[r2SCAN0] yttrium gallium garnet (Ga5Y3O12): elastic stiffness constant C33 = 310 GPa, elastic stiffness constant C44 = 101 GPa, elastic stiffness constant C66 = 101 GPa [experiment: C44 = 95.52 GPa (garnet, single crystal)]
[HSE] hexagonal Sr-Cd-Al compound SrCd3Al2 (P6/mmm, hexagonal), on the lattice of SrAg3Al2: elastic stiffness constant C33 = 169.4 GPa, elastic stiffness constant C44 = 35.14 GPa, Poisson's ratio from the Hill-averaged bulk and shear moduli = 0.288, polycrystalline P-wave velocity = 4.639 km/s, S-wave velocity of the polycrystalline material = 2.533 km/s, Debye temperature ΘD from the average sound velocity = 304.7 K
[LAK] L12 Ni3Fe: elastic stiffness constant C33 = 259 GPa, elastic stiffness constant C44 = 133 GPa, elastic stiffness constant C66 = 133 GPa [experiment: C44 = 123 GPa (rectangular parallelepiped resonance)]
[HSE] tetragonal niobium molybdenum germanide (Nb2MoGe2) (P4/mbm, tetragonal): elastic stiffness constant C33 = 287.4 GPa, elastic stiffness constant C44 = 141.0 GPa, Poisson's ratio from the Hill-averaged bulk and shear moduli = 0.271, polycrystalline P-wave velocity = 6.351 km/s, S-wave velocity of the polycrystalline material = 3.560 km/s, Debye temperature ΘD from the average sound velocity = 468.0 K
[r²SCAN] RbYBiH (R3m): elastic stiffness constant C33 = 26.23 GPa, elastic stiffness constant C44 = 5.86 GPa, Poisson's ratio from the Hill-averaged bulk and shear moduli = 0.329, polycrystalline P-wave velocity = 2.476 km/s, S-wave velocity of the polycrystalline material = 1.250 km/s, Debye temperature ΘD from the average sound velocity = 124.6 K
[GGA-PBEsol] tetragonal In-La-Zn-Al compound InLa2Zn3Al4 (P-4m2, tetragonal): elastic stiffness constant C33 = 125.9 GPa, elastic stiffness constant C44 = 62.96 GPa, Poisson's ratio from the Hill-averaged bulk and shear moduli = 0.230, polycrystalline P-wave velocity = 5.018 km/s, S-wave velocity of the polycrystalline material = 2.970 km/s, Debye temperature ΘD from the average sound velocity = 359.6 K
[GGA-PBEsol] tetragonal zirconium nickel copper silicide (ZrNiCuSi2) (I-4m2, tetragonal): elastic stiffness constant C33 = 288.4 GPa, elastic stiffness constant C44 = 105.6 GPa, Poisson's ratio from the Hill-averaged bulk and shear moduli = 0.278, polycrystalline P-wave velocity = 6.717 km/s, S-wave velocity of the polycrystalline material = 3.726 km/s, Debye temperature ΘD from the average sound velocity = 516.6 K
[GGA-PBEsol] rhombohedral scandium yttrium indium oxide (Sc6YInO12) (R-3, rhombohedral): elastic stiffness constant C33 = 243.4 GPa, elastic stiffness constant C44 = 72.61 GPa, Poisson's ratio from the Hill-averaged bulk and shear moduli = 0.318, polycrystalline P-wave velocity = 7.726 km/s, S-wave velocity of the polycrystalline material = 3.993 km/s, Debye temperature ΘD from the average sound velocity = 576.0 K
[BEEF-vdW] gamma′-Ni3Al (Pm-3m): elastic stiffness constant C33 = 234 GPa, elastic stiffness constant C44 = 126 GPa, elastic stiffness constant C66 = 126 GPa [experiment: C44 = 125.8 GPa (cubic L12, single crystal)]
[r2SCANh] pyrope (Al2Mg3Si3O12): elastic stiffness constant C33 = 308 GPa, elastic stiffness constant C44 = 95.1 GPa, elastic stiffness constant C66 = 95.1 GPa [experiment: C44 = 91.6 GPa (garnet, Brillouin scattering)]
[optB86b-vdW] barite-type CrBaO4: elastic stiffness constant C33 = 106 GPa, elastic stiffness constant C44 = 2.2 GPa, elastic stiffness constant C66 = 18.7 GPa
[r²SCAN] tetragonal ordered Mg0.5Cd0.5Se (I-42d, tetragonal): elastic stiffness constant C33 = 63.82 GPa, elastic stiffness constant C44 = 24.14 GPa, Poisson's ratio from the Hill-averaged bulk and shear moduli = 0.353, polycrystalline P-wave velocity = 4.046 km/s, S-wave velocity of the polycrystalline material = 1.928 km/s, Debye temperature ΘD from the average sound velocity = 213.9 K
[HSE] hexagonal lanthanum mercury silicide (LaHgSi) (P6_3/mmc, hexagonal): elastic stiffness constant C33 = 113.8 GPa, elastic stiffness constant C44 = 54.59 GPa, Poisson's ratio from the Hill-averaged bulk and shear moduli = 0.223, polycrystalline P-wave velocity = 4.299 km/s, S-wave velocity of the polycrystalline material = 2.568 km/s, Debye temperature ΘD from the average sound velocity = 290.5 K
[HSE] tetragonal Ba-La-Ag compound BaLa2Ag3 (P4/mmm, tetragonal): elastic stiffness constant C33 = 61.92 GPa, elastic stiffness constant C44 = 15.82 GPa, Poisson's ratio from the Hill-averaged bulk and shear moduli = 0.313, polycrystalline P-wave velocity = 2.966 km/s, S-wave velocity of the polycrystalline material = 1.547 km/s, Debye temperature ΘD from the average sound velocity = 165.3 K
[LDA] perovskite MnEuO3: elastic stiffness constant C33 = 293 GPa, elastic stiffness constant C44 = 96.6 GPa, elastic stiffness constant C66 = 96.2 GPa
[r2SCAN0] eskolaite (Cr2O3): elastic stiffness constant C33 = 393 GPa, elastic stiffness constant C44 = 172 GPa, elastic stiffness constant C66 = 122 GPa [experiment: C33 = 362 GPa (eskolaite, 298 K), C44 = 159 GPa (single crystal)]
[GGA-PBEsol] tetragonal TaBa2S2Se2 (I4/mmm, tetragonal): elastic stiffness constant C33 = 109.0 GPa, elastic stiffness constant C44 = 18.45 GPa, Poisson's ratio from the Hill-averaged bulk and shear moduli = 0.290, polycrystalline P-wave velocity = 4.218 km/s, S-wave velocity of the polycrystalline material = 2.293 km/s, Debye temperature ΘD from the average sound velocity = 256.3 K
[GGA-PBEsol] tetragonal Ti-Pt compound TiPt4 (I4/m, tetragonal): elastic stiffness constant C33 = 350.9 GPa, elastic stiffness constant C44 = 119.6 GPa, largest normal-mode wavenumber at the simulation cell's Brillouin-zone center = 196.7 cm^-1, Poisson's ratio from the Hill-averaged bulk and shear moduli = 0.338, polycrystalline P-wave velocity = 4.602 km/s, S-wave velocity of the polycrystalline material = 2.276 km/s
[GGA-PBEsol] CaCu2Si (P63/mmc): elastic stiffness constant C33 = 104.7 GPa, elastic stiffness constant C44 = 22.46 GPa, Poisson's ratio from the Hill-averaged bulk and shear moduli = 0.255, polycrystalline P-wave velocity = 5.301 km/s, S-wave velocity of the polycrystalline material = 3.040 km/s, Debye temperature ΘD from the average sound velocity = 388.1 K
[GGA-PBEsol] tetragonal Ru-Au compound Ru4Au5 (I4/mmm, tetragonal): elastic stiffness constant C33 = 336.1 GPa, elastic stiffness constant C44 = 105.7 GPa, Poisson's ratio from the Hill-averaged bulk and shear moduli = 0.344, polycrystalline P-wave velocity = 4.419 km/s, S-wave velocity of the polycrystalline material = 2.156 km/s, Debye temperature ΘD from the average sound velocity = 289.7 K
[r²SCAN] trigonal Ca2SF2 (P-3m1, trigonal): elastic stiffness constant C33 = 136.4 GPa, elastic stiffness constant C44 = 51.41 GPa, Poisson's ratio from the Hill-averaged bulk and shear moduli = 0.254, polycrystalline P-wave velocity = 6.710 km/s, S-wave velocity of the polycrystalline material = 3.854 km/s, Debye temperature ΘD from the average sound velocity = 493.1 K
[HSE] fluorite ThO2: elastic stiffness constant C33 = 384 GPa, elastic stiffness constant C44 = 79.2 GPa, elastic stiffness constant C66 = 79.2 GPa [experiment: C44 = 79.7 GPa (cubic, single crystal, 298 K)]
[r2SCAN0] rutile SnO2 (P42/mnm): elastic stiffness constant C33 = 490 GPa, elastic stiffness constant C44 = 110 GPa, elastic stiffness constant C66 = 223 GPa [experiment: C33 = 449.6 GPa (cassiterite (rutile structure), 298 K), C44 = 103.1 GPa (single crystal, 300 K), C66 = 207.4 GPa (single crystal)]
[GGA-PBEsol] tetragonal AlNa2BO4 (I-4, tetragonal): elastic stiffness constant C33 = 113.2 GPa, elastic stiffness constant C44 = 82.89 GPa, Poisson's ratio from the Hill-averaged bulk and shear moduli = 0.272, polycrystalline P-wave velocity = 7.839 km/s, S-wave velocity of the polycrystalline material = 4.389 km/s, Debye temperature ΘD from the average sound velocity = 666.6 K